Simulation summary

## BeCd2O3 in Pca21, orthorhombic
PET-MAD, harmonic, on a structure that the potential relaxed and DFT didn't results
ω_upper/ω_lower of the lowest phonon gap (MLIP, 1 if none): 1
ZPE (MLIP): 66.1 meV/atom
vibrational entropy at 298 K by a learned potential: 124.8 J/(mol K)

## Na3Zn2P3 in Imma
PET-MAD, harmonic, on a structure that the potential relaxed and DFT didn't results
ω_upper/ω_lower of the lowest phonon gap (MLIP, 1 if none): 1.39
ZPE (MLIP): 34.2 meV/atom
vibrational entropy at 298 K by a learned potential: 254.4 J/(mol K)

## Sr3SnOSe4 in Pmc21
PET-MAD, harmonic, on a structure that the potential relaxed and DFT didn't results
ω_upper/ω_lower of the lowest phonon gap (MLIP, 1 if none): 1.12
ZPE (MLIP): 28.5 meV/atom
vibrational entropy at 298 K by a learned potential: 343.8 J/(mol K)

## Rh6Ti2H in Fm-3m, cubic
a learned potential, harmonic, on a structure that the potential relaxed and DFT didn't results
ω_upper/ω_lower of the lowest phonon gap (MLIP, 1 if none): 2.38
ZPE (MLIP): 45.3 meV/atom
vibrational entropy at 298 K by a learned potential: 240.3 J/(mol K)

## CuLa3O5 in P21/m, monoclinic
PET-MAD, harmonic, on a structure that the potential relaxed and DFT didn't results
ω_upper/ω_lower of the lowest phonon gap (MLIP, 1 if none): 1.08
ZPE (MLIP): 48.1 meV/atom
vibrational entropy at 298 K by a learned potential: 240.3 J/(mol K)

## HfCa4As4 in P212121, orthorhombic
PET-MAD, harmonic, on a structure that the potential relaxed and DFT didn't results
ω_upper/ω_lower of the lowest phonon gap (MLIP, 1 if none): 1
ZPE (MLIP): 27.8 meV/atom
vibrational entropy at 298 K by a learned potential: 326.7 J/(mol K)

## Ta2ON2 in Pmn21, orthorhombic
PET-MAD, harmonic, on a structure that the potential relaxed and DFT didn't results
ω_upper/ω_lower of the lowest phonon gap (MLIP, 1 if none): 1.07
ZPE (MLIP): 68.5 meV/atom
vibrational entropy at 298 K by a learned potential: 96.5 J/(mol K)

## Sn2SiO4 in P2/c, monoclinic
PET-MAD, harmonic, on a structure that the potential relaxed and DFT didn't results
ω_upper/ω_lower of the lowest phonon gap (MLIP, 1 if none): 1.23
ZPE (MLIP): 68.2 meV/atom
vibrational entropy at 298 K by a learned potential: 154.7 J/(mol K)

## manganese molybdate (MnMoO4) in I41/a, tetragonal
a learned potential, harmonic, on a structure that the potential relaxed and DFT didn't results
ω_upper/ω_lower of the lowest phonon gap (MLIP, 1 if none): 1.58
ZPE (MLIP): 67.4 meV/atom
vibrational entropy at 298 K by a learned potential: 130.2 J/(mol K)
experiment: MnMoO4 (C2/m): standard entropy 31.5 cal/(mol K) (298 K)

## CoYB2O6 in P212121, orthorhombic
PET-MAD, harmonic, on a structure that the potential relaxed and DFT didn't results
ω_upper/ω_lower of the lowest phonon gap (MLIP, 1 if none): 1.01
ZPE (MLIP): 101.2 meV/atom
vibrational entropy at 298 K by a learned potential: 122 J/(mol K)

## In2W3Ti5 in P4/mmm, tetragonal
PET-OMat, harmonic, on a structure that the potential relaxed and DFT didn't results
ω_upper/ω_lower of the lowest phonon gap (MLIP, 1 if none): 1
ZPE (MLIP): 31.2 meV/atom
vibrational entropy at 298 K by a learned potential: 329 J/(mol K)

## Ta3Ir3Bi2 in Cm
PET-MAD, harmonic, on a structure that the potential relaxed and DFT didn't results
ω_upper/ω_lower of the lowest phonon gap (MLIP, 1 if none): 1
ZPE (MLIP): 19.6 meV/atom
vibrational entropy at 298 K by a learned potential: 360.8 J/(mol K)

## ZnBe2Si3N6 in Cm
a learned potential, harmonic, on a structure that the potential relaxed and DFT didn't results
ω_upper/ω_lower of the lowest phonon gap (MLIP, 1 if none): 1.06
ZPE (MLIP): 108.9 meV/atom
vibrational entropy at 298 K by a learned potential: 112 J/(mol K)

## Zn2Sb2S5 in Cmc21, orthorhombic
PET-MAD, harmonic, on a structure that the potential relaxed and DFT didn't results
ω_upper/ω_lower of the lowest phonon gap (MLIP, 1 if none): 1
ZPE (MLIP): 33.9 meV/atom
vibrational entropy at 298 K by a learned potential: 305.1 J/(mol K)

## V2CrAlO8 in P-1, triclinic
a learned potential, harmonic, on a structure that the potential relaxed and DFT didn't results
ω_upper/ω_lower of the lowest phonon gap (MLIP, 1 if none): 1.01
ZPE (MLIP): 82.5 meV/atom
vibrational entropy at 298 K by a learned potential: 174 J/(mol K)

## WMg3P4 in P-3, trigonal
PET-MAD, harmonic, on a structure that the potential relaxed and DFT didn't results
ω_upper/ω_lower of the lowest phonon gap (MLIP, 1 if none): 1.08
ZPE (MLIP): 46.2 meV/atom
vibrational entropy at 298 K by a learned potential: 200.0 J/(mol K)

## wurtzite-derived β-copper gallium oxide (CuGaO2)
a learned potential, harmonic, on a structure that the potential relaxed and DFT didn't results
ω_upper/ω_lower of the lowest phonon gap (MLIP, 1 if none): 1.27
ZPE (MLIP): 60.1 meV/atom
vibrational entropy at 298 K by a learned potential: 102.8 J/(mol K)
experiment: CuGaO2 (R-3m): standard entropy 83.3 J/(mol K) (298 K)

## magnesium ferrite (MgFe2O4) in Cmcm, orthorhombic
a learned potential, harmonic, on a structure that the potential relaxed and DFT didn't results
ω_upper/ω_lower of the lowest phonon gap (MLIP, 1 if none): 1
ZPE (MLIP): 67.1 meV/atom
vibrational entropy at 298 K by a learned potential: 120.4 J/(mol K)
experiment: MgFe2O4 (Fd-3m): standard entropy 120.8 J/(mol K) (298.15 K, low-temperature calorimetry)

## Sn2Zn7Na2As8 in P-4m2, tetragonal
a learned potential, harmonic, on a structure that the potential relaxed and DFT didn't results
ω_upper/ω_lower of the lowest phonon gap (MLIP, 1 if none): 1
ZPE (MLIP): 27.9 meV/atom
vibrational entropy at 298 K by a learned potential: 697 J/(mol K)

## AlCdSrF7 in Pnma, orthorhombic
PET-MAD, harmonic, on a structure that the potential relaxed and DFT didn't results
ω_upper/ω_lower of the lowest phonon gap (MLIP, 1 if none): 1.02
ZPE (MLIP): 52.5 meV/atom
vibrational entropy at 298 K by a learned potential: 250 J/(mol K)

## Rh3SbTe5 in Pm, monoclinic
PET-MAD, harmonic, on a structure that the potential relaxed and DFT didn't results
ω_upper/ω_lower of the lowest phonon gap (MLIP, 1 if none): 1
ZPE (MLIP): 26.3 meV/atom
vibrational entropy at 298 K by a learned potential: 330.3 J/(mol K)

## BiGaZr5 in Pm, monoclinic
PET-OMat, harmonic, on a structure that the potential relaxed and DFT didn't results
ω_upper/ω_lower of the lowest phonon gap (MLIP, 1 if none): 1.03
ZPE (MLIP): 26.2 meV/atom
vibrational entropy at 298 K by a learned potential: 259.7 J/(mol K)

## MgCu2SiSe2S2 in C2, monoclinic
a learned potential, harmonic, on a structure that the potential relaxed and DFT didn't results
ω_upper/ω_lower of the lowest phonon gap (MLIP, 1 if none): 1.09
ZPE (MLIP): 40.7 meV/atom
vibrational entropy at 298 K by a learned potential: 244.0 J/(mol K)

## RhYLa2O6 in C2/c, monoclinic
PET-MAD, harmonic, on a structure that the potential relaxed and DFT didn't results
ω_upper/ω_lower of the lowest phonon gap (MLIP, 1 if none): 1
ZPE (MLIP): 54.5 meV/atom
vibrational entropy at 298 K by a learned potential: 230 J/(mol K)